DFT results

Compound & Space group & System & Method & V/N [Å³/atom] & expt. \\
\hline
In2 La1 Sr1 & Pmmm & - & r2SCAN meta-GGA & 32.0 & - \\
As2 Ni9 Zn1 & P4/mmm & - & DFT (PBEsol) & 11.0 & - \\
Ga2 La1 Pt1 & Cmmm & - & PET-OMat-S (machine-learned potential) & 21.7 & - \\
Cu1 Nb2 Se12 Tl3 & P2$_1$/c & - & DFT (PBEsol) & 25.8 & volume = 26.09 Å³/atom (175 K, diffraction) \\
Sn3Ge3Se2Te4 & Cm & - & r2SCAN+rVV10 & 28.2 & - \\
Ag2 F8 Mg3 & C2/m & - & r2SCAN meta-GGA & 13.4 & - \\
Al2 In1 Mn1 & P4/mmm & - & r2SCAN meta-GGA & 17.6 & - \\
marcasite-type OsN$_2$ & - & - & SevenNet-l3i5 (machine-learned potential) & 9.3 & - \\
cubic SrTiO$_3$ & - & - & r2SCAN+D4 & 11.9 & volume = 11.91 Å³/atom (diffraction) \\
Se6 Sn5 & C2/m & - & r2SCAN+rVV10 & 27.2 & - \\
Co2 Fe3 Ga3 & R3m & - & r2SCAN meta-GGA & 12.1 & - \\
Cu5 In1 Th1 & Pnma & - & r2SCAN meta-GGA & 15.8 & - \\
YBe2(BO3)2(OH) & C2 & - & r2SCAN+rVV10 & 9.9 & - \\
C$_{13}$H$_{14}$FIN$_2$ & P$\bar{1}$ & - & r2SCAN+rVV10 & 10.1 & - \\
Hf3Cr2Ga6 & Pmmn & - & r2SCAN meta-GGA & 16.7 & - \\
F5 I1 N2 O4 & P$\bar{1}$ & - & r2SCAN+rVV10 & 13.2 & - \\
Ga2AlTe3 & C2/m & - & r2SCAN+rVV10 & 30.8 & - \\
In3 Mn1 Sr1 & Pm$\bar{3}$m & +1% uniaxial strain along [001] & MACE-MPA-0+D3(BJ) (machine-learned potential) & 26.4 & - \\
Ca3 Ge2 Sn1 Te6 & P1 & - & PET-MAD-S 1.6 (machine-learned potential) & 31.5 & - \\
Eu1 O8 Rb1 S2 & C2/c & - & r2SCAN meta-GGA & 14.2 & - \\
BaSrMg2Si2 & P4mm & -2.4% uniaxial strain along [100] & r2SCAN meta-GGA & 26.8 & - \\
S2 Sn1 & R$\bar{3}$m & - & r2SCAN+D3(BJ) & 23.0 & - \\
C2 Mn1 N2 S2 & C2/m & - & r2SCAN+rVV10 & 17.4 & volume = 18.02 Å³/atom (2 K, diffraction) \\
Ba6 F1 S5 & C2/m & - & r2SCAN+rVV10 & 30.8 & - \\